At the HSE06 + SOC level, electrons in the conduction band of ABW-type CsAlSiO4 shows a Seebeck coefficient (1e+18 cm⁻³ doping, 600 K) of -475 uV/K, a Seebeck coefficient (1e+19 cm⁻³ doping, 600 K) of -280 uV/K and a Seebeck coefficient (1e+20 cm⁻³ doping, 600 K) of -109 uV/K. According to r2SCAN+rVV10, melt-quenched amorphous In2O3-ZnO (molar ratio 66.7:33.3) (remark: a learned potential made the glass; this method failed its lab check; its conductivities tend to be low) has a k_AF (T = 100 K) of 0.462 W/m-K, a k_AF (T = 150 K) of 0.607 W/m-K, a k_AF (T = 200 K) of 0.706 W/m-K, a k_AF (T = 250 K) of 0.772 W/m-K, a k_AF (T = 400 K) of 0.871 W/m-K and a k_AF (T = 500 K) of 0.899 W/m-K. According to HSE06+D3, Na2Ga2GeS6 (space group Fdd2) has a theoretical smallest direct gap of 4.01 eV. As measured, it has a band gap of 3.1 eV. At the r2SCAN+U shifted to the HSE06 gap level, MgTi11O20 (space group Cm) shows a RI at 589 nm (vibration direction 3° from a) of 1.57, a n (E ∥ b, λ = 589 nm) of 2.39 and a refractive index at 589 nm nearly normal to the ab plane of 2.60. According to r²SCAN, CdPt3O6 (space group Cmmm) has a net magnetic moment μ of 0.00 Bohr magnetons per atom. At the r²SCAN level, RhCuB (space group Fdd2) shows an interband part of Im ε(ω) at a photon energy of 3 eV of 14 and an interband part of Im ε(ω) at a photon energy of 5 eV of 9.4. At the r2SCAN + SOC level, holes in SrPo (space group Fm-3m) shows a Seebeck coefficient (1e+18 cm⁻³ doping, 900 K) of 567 uV/K, a Seebeck coefficient (1e+19 cm⁻³ doping, 900 K) of 373 uV/K, a Seebeck coefficient (1e+20 cm⁻³ doping, 900 K) of 188 uV/K and a Seebeck coefficient (1e+21 cm⁻³ doping, 900 K) of 67 uV/K. At the r²SCAN level, calcium zincate (CaZn2(OH)6·2H2O) shows an energy above the hull (EAH) of 0.0 meV/atom, a cohesive energy of 3.83 eV/atom and a density of 2.65 g/cc. At the r2SCAN+U shifted to the HSE06 gap level, BiFe2InO6 (space group R3) shows a direct-transition absorption onset at α = 1 × 10⁴ cm⁻¹ of 3.01 eV, a theoretical absorption threshold measured from the band-gap energy of 0.22 eV, a direct-transition absorption onset at α = 10 × 10⁴ cm⁻¹ of 3.20 eV, an α_direct at λ = 589 nm of 0.00 per μm and a theoretical maximum power conversion efficiency of a 0.5 μm thick solar cell from direct absorption of 4.5 %. At the r²SCAN level, ScMgCu10 (space group Pmmm) shows an unscreened intraband plasma energy of 5.74 eV, a lowest principal unscreened plasma frequency of 4.75 eV, a lowest plasmon energy of 9.06 eV, a plasmonic quality factor −ε_1/ε_2 at 633 nm of 0.79, a solar-weighted absorptance of an optically thick sample of 26 % and a luminous transmittance T_lum for a 10 nm thin film of 31 %. At the r2SCAN+U+rVV10 level, MgNiCo5O12 (space group P1) shows a K/G of 1.74, a longitudinal wave velocity of 5.87 km s⁻¹, a sound velocity v_T (shear mode) of 3.35 km s⁻¹, a Debye-averaged speed of sound of 3.72 km s⁻¹, a θ_D of 519 K and a κ_ph,min of 1.5 W/m-K. According to r2SCAN shifted to the HSE06 gap, FrRb4F5 (space group C2/m) has a direct-transition absorption onset at α = 1 × 10⁴ cm⁻¹ of 7.40 eV, a theoretical absorption threshold measured from the band-gap energy of 0.25 eV, a direct-transition absorption onset at α = 10 × 10⁴ cm⁻¹ of 8.24 eV, an α_direct at λ = 589 nm of 0.00 per μm and a theoretical maximum power conversion efficiency of a 0.5 μm thick solar cell from direct absorption of 0.0 %. At the r²SCAN level, Ag2Au (space group Cm) shows a bulk modulus B_0 of 117 GPa. According to HSE06, RuAsP (space group Pmn2_1) has an ε_inf of 16.1, an optical refractive index of 4.02, a n_max − n_min of 0.360, an optical reflectivity at photon energies below E_g of 0.361 and an optical polarizability of 9.38 Å³ per formula unit. According to HSE06, AgNiF3 (space group Cmcm) has a theoretical smallest direct gap of 3.97 eV. At the r2SCAN+rVV10 level, NiBi3 (space group P21/m) shows a mean net atomic charge of Ni from Bader analysis of -0.29 e and a mean net atomic charge of Bi from Bader analysis of 0.10 e. According to r2SCAN+rVV10, Ag2MgP2S6 (space group C2/c) (300 K) has a median heat-carrier speed in the least thermally conductive direction of 1.2 km s⁻¹ and a median lifetime of the phonons responsible for heat conduction along the hardest heat-flow direction of 6.8 ps. According to r²SCAN, CsIrWO6 (space group Imma) has a plasma energy of 0.74 eV, an rms Fermi velocity ⟨v_F²⟩^(1/2) of 0.98 ×10⁵ m/s, a ρ_0λ product of 101 ×10⁻¹⁶ Ω m², a smallest intraband plasma frequency of 0.59 eV, a highest plasma frequency ω_p in any direction of 0.93 eV and a best-axis ρλ of 74.3 ×10⁻¹⁶ Ω m². According to r²SCAN, LaNiPdGe2 (space group I-4m2) has a wavelength at the reflectance minimum of 660 nm and a R_min at the reflectivity dip of 38 %. At the r²SCAN level, CuZnCr4Se8 (space group F-43m) (remark: metallic, and in good metals electrons carry most of the heat) shows a K/G of 2.71, a longitudinal wave velocity of 4.57 km s⁻¹, a sound velocity v_T (shear mode) of 2.27 km s⁻¹, a Debye-averaged speed of sound of 2.55 km s⁻¹, a θ_D of 278 K and a κ_ph,min of 0.68 W/m-K. At the r2SCAN+rVV10 shifted to the HSE06 gap level, C2H7NS (space group Cc) shows a static refractive index n(0) of 1.71, an ε_inf of 2.92, a RI at 589 nm of 1.74, a birefringence in the long-wavelength limit of 0.020, a birefringence Δn at 589 nm of 0.021 and an Abbe's number of 37. According to r²SCAN, ScZn4Ga2 (space group Cmmm) has a V/N of 16.1 Å3/atom. At the r2SCAN with HSE06 band edges level, Pt on Zn's site in La2ZnPtO6 (space group P21/c) (in the growth that favours it most) (remark: further charges may be stable) shows a defect formation energy at mid-gap of 1.60 eV. According to Slack's formula on r2SCAN's elastic constants, Li2ZnGeO4 (space group Pc) has a lattice thermal conductivity estimated with the Slack equation at 300 K of 4.19 W/m-K. At the r2SCAN+U level, CsScPuBr6 (space group P312) shows a heat of formation of -1.98 eV/atom. At the r²SCAN level, Nb3AsTe3 (space group P63/m) shows a heat of formation of -0.64 eV/atom. At the r²SCAN level, CrFe2SnC (space group C2/m) shows a nearest-neighbour bond length d(Fe–C) of 1.97 Å, a nearest-neighbour bond length d(Cr–C) of 2.05 Å and a nearest-neighbour bond length d(Cr–Sn) of 2.72 Å. According to optB86b-vdW, N2O (space group Pnma) has a density of 1.56 g/cc and a ΔE vs. competing phases of 189 meV/atom. When N2O (solid, Pa-3) is measured, the density is 1.605 g/cm³ (78 K). According to r²SCAN, LaPd4Ag2 (space group I4/mmm) has an absolute value of eQV_zz/h at the palladium nucleus of 151 MHz, a highest NQR transition frequency for Pd of 44.3 MHz, an electric field gradient (EFG) V_zz at silver nuclei of -1.52 ×10²¹ V/m² and a quadrupole asymmetry parameter for silver of 0.00. At the r²SCAN level, a crystalline HfNbN2 gate electrode on a-HfSiO4, with 4.5 O/nm² at the interface (remark: a learned potential made the glass) shows a work function of the separated electrode of 4.888 eV. According to BLYP, La2CoAlO6(11-20) (space group R-3) (d_slab = 10.7 Å) has a surface EA of 4.26 eV. At the HISS level, Ni3CuSn2 (space group P6/mmm) shows a theoretical band gap of 0.00 eV.